2H-BaNiO3 (P63/mmc)
functional: DFT (r2SCAN)
B$_0$: 99 GPa

ScCd3AlO6 (R3m), on the lattice of ScZn3AlO6
functional: DD-r²SCANH
calculated E$_g$: 3.41 eV

Cs$_2$SrGeBr$_6$ (Fm$\bar{3}$m, #225)
functional: r²SCAN+rVV10
mean Cs Bader volume: 42.7 Å3
mean Sr Bader volume: 18.4 Å3
mean Ge Bader volume: 16.7 Å3
mean Br Bader volume: 41.9 Å3

orthorhombic LaScO3 (Pnma), Se substituting for O (4-fold site), 1 in 24
functional: optB86b-vdW
remark: doubtful: it includes the strain energy of another functional's geometry
substitution energy E$_{sub}$: 5.40 eV

Be$_4$OsGe (F$\bar{4}$3m, #216), in the Be$_4$FeGe lattice
functional: MACE-MPA-0 (machine-learned potential)
G$_{Hill}$: 149.7 GPa
E$_{VRH}$: 393.4 GPa
single-crystal elastic constant C11: 582.7 GPa
single-crystal elastic constant C12: 237.7 GPa
single-crystal elastic constant C44: 136.2 GPa
isotropic Poisson ratio (VRH): 0.314

CaAgRuF6 (P42nm)
functional: DFT (r2SCAN)
linear pressure coefficient of E$_g$: -8.2 meV/GPa
calculated volumetric deformation potential of the energy gap: 0.60 eV
calculated volume deformation potential of the minimum direct band gap: 0.53 eV
d ln μ/d ln V of the magnetic moment μ: 0.17
bulk modulus of elasticity: 73.7 GPa

titanium orthosilicate (TiSiO$_4$) (F$\bar{4}$3m, #216), Ti antisite on the Si site
functional: r²SCAN with HSE06 band edges
(-1/0) charge transition level above the VBM: 5.40 eV
(-1/0) charge transition level below the CBM: 0.46 eV

KH$_3$Se$_2$O$_8$ (P2$_1$/c, #14)
functional: DFT (r2SCAN)
number of 3p electrons per potassium atom in filled states: 6.0
occupied K 3p band center relative to the valence band maximum: -10.11 eV
number of 1s electrons per hydrogen atom in filled states: 0.4
occupied H 1s band center relative to the valence band maximum: -7.06 eV
number of 4p electrons per selenium atom in filled states: 1.5
occupied Se 4p band center relative to the valence band maximum: -5.26 eV

Pt$_3$Au$_2$ (R$\bar{3}$m, #166)
functional: DFT (r2SCAN)
volume: 16.1 Å3/atom

LaNiSi$_3$ (Cmmm, #65)
functional: DFT (r2SCAN)
minimum Ni–Si interatomic distance: 2.30 angstrom
minimum La–Si interatomic distance: 3.08 angstrom

BaSrBiBr (R-3m)
functional: DFT-PBEsol
minimum optical phonon frequency ω$_{min}$ at the Γ point (imaginary modes negative): 34.88 1/cm
mean high-frequency relative permittivity: 6.275
long-wavelength refractive index n$_∞$ averaged over polarisation directions: 2.505

Ga2SiTe (I-42d)
functional: full matrix elements in PBEsol, on HSE06's bands
electron mobility calculated with full electron–phonon matrix elements: 250 cm2/V·s

LiY(BH4)4 (P-42m), electrons
functional: r²SCAN + spin-orbit coupling
peak thermoelectric power factor per relaxation time at 300 K: 10 ×10¹⁰ W/(m K² s)
peak thermoelectric power factor per relaxation time at 600 K: 20 ×10¹⁰ W/(m K² s)
peak thermoelectric power factor per relaxation time at 900 K: 28 ×10¹⁰ W/(m K² s)

Rb$_2$AgF$_6$ (C2/m, #12)
functional: r²SCAN shifted to the HSE06 gap
calculated excess of the optical onset over the energy gap: 0.33 eV
direct absorption onset at α = 10 μm⁻¹: 2.69 eV
direct absorption coefficient at 589 nm: 0.00 per μm
photovoltaic efficiency limit of a 0.5 μm film from direct optical transitions: 7.4 %

CaAg$_2$In (Fm$\bar{3}$m, #225)
functional: r²SCAN+SOC
volume: 21.4 Å3/atom

Au3Zn (P4/mmm)
functional: DFT-PBEsol
minimum optical phonon frequency ω$_{min}$ at the Γ point (imaginary modes negative): 65.05 1/cm
phonon-limited in-plane resistivity ρ$_{ab}$ at 300 K: 6.016 uOhm cm
300 K lattice-scattering resistivity along c: 6.566 uOhm cm
λ$_e$-ph: 0.359
electron mean free path at 300 K: 14.98 nm

Na$_2$AlCrO$_4$ (P2/m, #10)
functional: hybrid DFT (HSE06)
magnitude of the largest Cr magnetic moment within atomic spheres: 2.47 Bohr magnetons

PdAu$_2$Ge$_4$ (P2/m, #10)
functional: DFT (r2SCAN)
absorption cross section per unit volume of a small sphere in water from 400 to 700 nm: 15 μm²/μm³
absorption cross section per unit volume of a small sphere in water from 700 to 1350 nm: 4.1 μm²/μm³

Pb$_2$Cu(PO$_4$)$_2$ (C2/m, #12)
functional: r²SCAN+U
maximum local moment m$_{max}$: 0.72 Bohr magnetons
magnetisation μ$_{0M}$: 0.00 T
min(E$_{non}$-FM) − E$_{FM}$: -12 meV per magnetic atom

Cs2Sc2PaTe6 (C2/m)
functional: r²SCAN+rVV10
VBM offset between the two spin channels: 0.77 eV
fully spin-polarised energy range at the bottom of the conduction band: 0.08 eV

MgCoSnO4 (Imma)
functional: r²SCAN+U
C$_{44}$: 88.2 GPa
C$_{55}$: 75.7 GPa
C$_{66}$: 44.2 GPa

EuCuBi (P6$_3$/mmc, #194)
functional: r²SCAN+rVV10
net magnetization: 2.34 μB/atom
measured: saturation moment per atom 2.43 μB (hexagonal ZrBeSi-type, single crystal, in a saturating field, along c, 2 K, isothermal magnetisation up to 16 T)

LaCoAs$_2$ (Cmmm, #65)
functional: DFT (r2SCAN)
V$_{zz}$ at the Co nucleus: -3.21 ×10²¹ V/m²
(V$_{xx}$ − V$_{yy}$)/V$_{zz}$ at the Co site: 0.00
Co NQCC (absolute value): 32.6 MHz
highest Co NQR frequency: 6.99 MHz

ScRu$_6$Ge$_6$ (P6/mmm, #191)
functional: DFT (r2SCAN)
PDOS(E$_F$) of scandium 3d orbitals per eV per atom of Sc: 0.53
PDOS(E$_F$) of ruthenium 4d orbitals per eV per atom of Ru: 0.72
PDOS(E$_F$) of germanium 4s orbitals per eV per atom of Ge: 0.025
PDOS(E$_F$) of germanium 4p orbitals per eV per atom of Ge: 0.15